compound, source, unit cell volume
"EuFe2As2 (tetragonal ThCr2Si2-type, I4/mmm, 10 atoms per cell, 300 K, X-ray diffraction)", experimental, "183.6 Å³, or 18.36 Å³ per atom"
"CaV4O9 (P4/n, Z = 2, diffraction)", experimental, "347.7 Å³, or 12.42 Å³ per atom"